Calculated properties

Within PBEsol, YGa2Si2 in P-3m1, trigonal is found to have a lowest optical-branch frequency at the BZ center (negative for an imaginary mode) of 97.37 cm-1, an ab-plane electron-phonon resistivity at room temperature of 12.68 uOhm cm, a phonon-limited electrical resistivity ρc at room temperature of 29.38 uOhm cm, a λep of 0.295 and an electron MFP at room temperature of 13.34 nm.

Within PBEsol, MgO2 in Pa-3 is found to have a lowest optical-branch frequency at the BZ center (negative for an imaginary mode) of 217.3 cm-1, a κl,avg (300 K) of 35.61 W/(m K) and an orientation-averaged phonon thermal conductivity at room temperature for isotopically pure material of 37.66 W/(m K).

SrMgSe2 in R3m was studied in PBEsol, where its lowest optical-branch frequency at the BZ center (negative for an imaginary mode) equals 103.1 cm-1, its direction-averaged optical dielectric constant equals 6.185, its static refractive index n(0) averaged over directions equals 2.487 and its Δn (ne − no) equals 0.108.

NbSi4C5 in I-4 was studied in PET-OMAD-S (machine-learned potential), where its lowest optical-branch frequency at the BZ center (negative for an imaginary mode) equals 213.3 cm-1.

SrAuSb in P-6m2 (+0.8% uniaxial strain along [11-20]) was studied in MACE-MPA-0 (machine-learned potential), where its lowest optical-branch frequency at the BZ center (negative for an imaginary mode) equals 27.88 cm-1.

Within PET-OMAD-S+D3(BJ) (machine-learned potential), W2Mo2S7Se in P3m1, trigonal is found to have a lowest optical-branch frequency at the BZ center (negative for an imaginary mode) of 23.36 cm-1.

La4Ga4SeS in C2/m, monoclinic was studied in SevenNet-l3i5 (machine-learned potential), where its lowest optical-branch frequency at the BZ center (negative for an imaginary mode) equals 55.28 cm-1.

Within HSE06, MgNi2In in P4/mmm, tetragonal is found to have a lowest optical-branch frequency at the BZ center (negative for an imaginary mode) of 87.82 cm-1.

Ca8N2P2TeSe in Amm2, orthorhombic was studied in PBEsol, where its lowest optical-branch frequency at the BZ center (negative for an imaginary mode) equals -27.82 cm-1.

Within r2SCAN, ordered In0.2Ga0.8N in Imm2, orthorhombic is found to have a lowest optical-branch frequency at the BZ center (negative for an imaginary mode) of 101.5 cm-1, a κl,avg (300 K) of 80.82 W/(m K) and an orientation-averaged phonon thermal conductivity at room temperature for isotopically pure material of 92.12 W/(m K). As measured, In0.2Ga0.8N (alloy, P63mc) has a thermal conductivity of 4.7 W/(m K) (film, doped, 125 nm, along c, 295 K, time-domain thermoreflectance).

GePb2Te3 in P-3m1 (at 2 GPa) was studied in HSE06, where its lowest optical-branch frequency at the BZ center (negative for an imaginary mode) equals -28.57 cm-1.

SrCd2P2 in P-3m1 (on the lattice of CaCd2P2) was studied in PBEsol, where its lowest optical-branch frequency at the BZ center (negative for an imaginary mode) equals 79.50 cm-1.

NaSc2BiO6 in R3 was studied in revPBE0+SOC, where its lowest optical-branch frequency at the BZ center (negative for an imaginary mode) equals 139.3 cm-1.

Within PBEsol, Li2NaZnF6 in I4/m is found to have a lowest optical-branch frequency at the BZ center (negative for an imaginary mode) of -208.9 cm-1.

PtAlGe in F-43m, cubic was studied in PET-OMAD-S (machine-learned potential), where its lowest optical-branch frequency at the BZ center (negative for an imaginary mode) equals 164.0 cm-1.

Within PBEsol, TiWRu2 in Cmcm, orthorhombic is found to have a lowest optical-branch frequency at the BZ center (negative for an imaginary mode) of 95.23 cm-1.

RbAgC2 in P4/mmm, tetragonal was studied in AM05, where its lowest optical-branch frequency at the BZ center (negative for an imaginary mode) equals 41.33 cm-1, its direction-averaged optical dielectric constant equals 3.212, its static refractive index n(0) averaged over directions equals 1.792 and its Δn (ne − no) equals 0.490.

HfGeO4 in I41/a (+1.2% uniaxial strain along [100]) was studied in r2SCAN, where its lowest optical-branch frequency at the BZ center (negative for an imaginary mode) equals 141.5 cm-1, its direction-averaged optical dielectric constant equals 4.350 and its static refractive index n(0) averaged over directions equals 2.086.

NaInSnF6 in P312, trigonal was studied in HSE06, where its lowest optical-branch frequency at the BZ center (negative for an imaginary mode) equals 48.07 cm-1.

In5AlAs6 in P3m1, trigonal (-0.75% [1-100] uniaxial strain) was studied in r2SCAN, where its lowest optical-branch frequency at the BZ center (negative for an imaginary mode) equals 29.39 cm-1.

Cs2KCuF6 in Fm-3m (-0.8% biaxial strain in the (111) plane) was studied in PBEsol, where its lowest optical-branch frequency at the BZ center (negative for an imaginary mode) equals 62.64 cm-1.

BeAg2GeTe3Se in P1 (-1.5% biaxial strain in the (001) plane) was studied in PBEsol, where its lowest optical-branch frequency at the BZ center (negative for an imaginary mode) equals 28.08 cm-1.

CdI2-type HfSe2 was studied in r2SCAN+rVV10, where its lowest optical-branch frequency at the BZ center (negative for an imaginary mode) equals 106.4 cm-1.

Within r2SCAN, GaAlAs2 in Pmn21 is found to have a lowest optical-branch frequency at the BZ center (negative for an imaginary mode) of 66.32 cm-1, a κl,avg (300 K) of 37.37 W/(m K) and an orientation-averaged phonon thermal conductivity at room temperature for isotopically pure material of 37.98 W/(m K). When Al0.5Ga0.5As (alloy, F-43m) is measured, the thermal conductivity is 11 W/(m K) (alloy).

Within PET-OMAD-S (machine-learned potential), Mg4SSe2Te in C2/m, monoclinic is found to have a lowest optical-branch frequency at the BZ center (negative for an imaginary mode) of 77.84 cm-1.

Within PBEsol, KTaO3 in Pm-3m (+2.4% shear strain between [001] and [110]) (remark: doubtful: two programs disagree under PBEsol) is found to have a lowest optical-branch frequency at the BZ center (negative for an imaginary mode) of 42.12 cm-1.

Within PBEsol, WAuNi2 in I-4m2, tetragonal is found to have a lowest optical-branch frequency at the BZ center (negative for an imaginary mode) of 123.5 cm-1.

Within HISS, AgInTe2 in I-42d (at 1.5 GPa) is found to have a lowest optical-branch frequency at the BZ center (negative for an imaginary mode) of 30.87 cm-1.

α-VIr in Cmmm, orthorhombic (uniaxial ε_[010] = +2.4%, ε⊥ = 0) was studied in PET-OMat-S (machine-learned potential), where its lowest optical-branch frequency at the BZ center (negative for an imaginary mode) equals 100.2 cm-1.

Within PBEsol, In4AlAsBi4 in R3m, rhombohedral is found to have a lowest optical-branch frequency at the BZ center (negative for an imaginary mode) of 18.71 cm-1, a κl,avg (300 K) of 2.502 W/(m K), an in-plane (⊥ c) lattice thermal conductivity at room temperature of 2.837 W/(m K) and an orientation-averaged phonon thermal conductivity at room temperature for isotopically pure material of 2.503 W/(m K).

Within MEAM (force field), VPd3 in Pm-3m, cubic (+2.25% [111] uniaxial strain) (remark: not the ground state) is found to have a lowest optical-branch frequency at the BZ center (negative for an imaginary mode) of 136.1 cm-1.

Within r2SCAN, Ag9Li in P4/mmm, tetragonal is found to have a lowest optical-branch frequency at the BZ center (negative for an imaginary mode) of 29.82 cm-1.